DFT results

crystal & symmetry & system & theory & result & measured \\
\hline
Ba₄Ta₂O₉ & P6₃/m, No. 176 & - & r2SCAN meta-GGA & volume 17.7 Å³ per atom & volume = 17.83 Å³/atom (diffraction) \\
MgGa₂SnN₄ & Pmm2, No. 25 & -1.2% axial strain in the [010] direction & r2SCAN meta-GGA & ΔE vs. the undeformed cell 1.328 meV per atom; uniaxial stress (tension positive) -2.686 GPa & - \\
Y3In4Al2 & C2/m & - & r2SCAN meta-GGA & theoretical density 6.075 g/cc; mean nearest-neighbour distance 2.879 Å; a 11.00 Å; b lattice parameter 4.763 Å; c-axis length 8.994 Å; conventional-cell β 115.2 deg & - \\
ordered In₁.₅Al₀.₅F₃ & Fmmm, No. 69 & electrons in the conduction band & HSE06+SOC & Seebeck coefficient (1e+18 cm⁻³ doping, 300 K) -569 μV/K; Seebeck coefficient (1e+19 cm⁻³ doping, 300 K) -371 μV/K; Seebeck coefficient (1e+20 cm⁻³ doping, 300 K) -179 μV/K; Seebeck coefficient (1e+21 cm⁻³ doping, 300 K) -44 μV/K & - \\